KSbP2S6 (P21); evGW0 from r2SCAN; lowest direct quasiparticle bandgap at the evGW₀ level: 3.77 eV [experimental value: optical gap = 2.9 eV (give or take 0.1, at room temperature, by diffuse reflectance, on a powder)]